Simulation summary

SnW2MoS8 (space group Pmm2), In substituting for W (site 1 of 2), 1 in 4
functional: r2SCAN+D3(BJ)
length of lattice vector a: 3.326 Å
unit-cell edge length b: 12.04 Å
cell parameter along the c axis: 5.998 Å
⟨dNN⟩ (dopant site, 6-fold coordination): 2.599 Å
change in average atomic volume: 3.920 %

Mn2ScInO6 (space group R3)
functional: r2SCAN+U
1D u_rms(Mn) at 298 K: 0.064 Å
1D u_rms(Sc) at 298 K: 0.066 Å
1D u_rms(In) at 298 K: 0.065 Å
1D u_rms(O) at 298 K: 0.075 Å

Mg3ZnSe4 (space group Pmn21)
functional: DFT-HSE06
calculated direct band gap: 3.39 eV

P-4m2 InGaAs2(100) [zincblende (110)] on I-42d ZnSnAs2(110)
functional: r2SCAN+rVV10 with HSE06 band edges
remark: not checked against measurements
valence-band edge of the film above that of the substrate: 0.01 eV
conduction-band edge of the film above that of the substrate: -0.07 eV

C10H16Li4N2O10 (space group P-1)
functional: r2SCAN+rVV10
elastic shear modulus: 11.8 GPa
Young modulus: 29.6 GPa
Poisson's ratio σ: 0.25
volumetric mass density: 1.67 g/cc
modulus of hydrostatic compression: 13.0 GPa
universal anisotropy factor AU: 4.0

C12H8Cl3NO2S (space group P-1)
functional: r2SCAN+rVV10
formation energy: -0.16 eV/atom

HoInTe2 (space group R-3m)
functional: r2SCAN+rVV10
Ho 5d electron count per atom (filled states): 1.9
In 5s electron count per atom (filled states): 1.9
occupied In 5s band center relative to the Fermi level: -4.49 eV
In 5p electron count per atom (filled states): 1.1
Te 5s electron count per atom (filled states): 1.7
occupied Te 5s band center relative to the Fermi level: -12.10 eV

K6H2ClF3 (space group C2/m)
functional: DFT-r2SCAN
energy separation between the two highest valence bands: 0.01 eV

CrPaSe4 (space group C2/c)
functional: DFT-r2SCAN
principal EFG component Vzz at the Cr site: -0.90 ×10²¹ V/m²
ηQ(Cr): 0.23
unsigned quadrupole coupling constant (QCC) of Cr: 3.25 MHz
frequency of the uppermost Cr NQR line: 1.64 MHz

CoPtTi2Si4 (space group Pm), lattice fixed to that of CoPtNi2Si4
functional: DFT-r2SCAN
density of states N(E) averaged over approximately EF ± 0.2 eV: 0.550 states/eV per atom

Ba3Pd4In4 (space group I-43m)
functional: DFT-r2SCAN
nearest-neighbour Pd–In distance: 2.66 Å
nearest-neighbour Ba–In distance: 3.45 Å

calcium thioaluminate (CaAl2S4) (space group Fddd)
functional: DFT-HSE06
high-frequency dielectric constant: 4.46
optical refractive index: 2.11
n_max − n_min: 0.117
below-gap reflectance: 0.128
electronic polarizability αe: 19.6 Å³ per formula unit

(210)-oriented Nb2Si surface (space group Pnma), top layer Si, then Nb
functional: DFT-r2SCAN
half the trace of the surface stress tensor (tensile positive): 2.8 N/m

AmVS3 (space group Pnma)
functional: DFT-r2SCAN
calculated energy gap: 0.00 eV

barium zinc oxysulfide (BaZnOS) (space group Cmcm)
functional: r2SCAN shifted to the HSE06 gap
static refractive index n(0): 2.14
high-frequency dielectric constant: 4.57
589 nm refractive index: 2.21
long-wavelength birefringence: 0.150
birefringence (λ = 589 nm): 0.176
Abbe number: 23

Na2TlInBr4 (space group P2/m)
functional: DFT-HSE06
calculated energy gap: 3.19 eV

Sc2IrIn (space group P4/mmm)
functional: DFT-r2SCAN
volume-normalised absorption cross-section of a small spherical particle in water over 400–700 nm: 16 μm²/μm³
volume-normalised absorption cross-section of a small spherical particle in water over 700–1350 nm: 4.9 μm²/μm³

melt-quenched amorphous Zn0.52Ga0.29W0.19O1.525
functional: r2SCAN with HSE06's shift
remark: a learned potential made the glass
n (λ = 633 nm): 1.974

OI2 (space group I4_1/amd)
functional: r2SCAN+D3(BJ)
V/N: 28.0 Å3/atom

C12H8Eu2N4O14 (space group C2/c)
functional: r2SCAN+rVV10
V/N: 11.2 Å3/atom
observed: volume = 11.65 Å³/atom (293 K, diffraction)

TlIn5Br6 (space group C2/m)
functional: r2SCAN+rVV10
principal EFG component Vzz at the Tl site: -0.39 ×10²¹ V/m²
ηQ(Tl): 0.30

CaC2-type LuC2 (space group I4/mmm)
functional: DFT-r2SCAN
T_lum (film thickness 10 nm): 80 %
spectral width of the indefinite-permittivity range: 0.32 eV
mean ε2 over 800–2500 nm (interband only, no Drude term): 0.39

HfZrAl2 (space group P4/mmm)
functional: DFT-r2SCAN
Hf 5d electron count per atom (filled states): 3.1
occupied Hf 5d band center relative to the Fermi level: -1.92 eV
Zr 4d electron count per atom (filled states): 3.3
occupied Zr 4d band center relative to the Fermi level: -1.82 eV
Al 3p electron count per atom (filled states): 2.2
occupied Al 3p band center relative to the Fermi level: -2.82 eV

Sr2AgAu4Sb3 (space group P-4m2)
functional: r2SCAN+rVV10
N(EF): 0.32 per eV per atom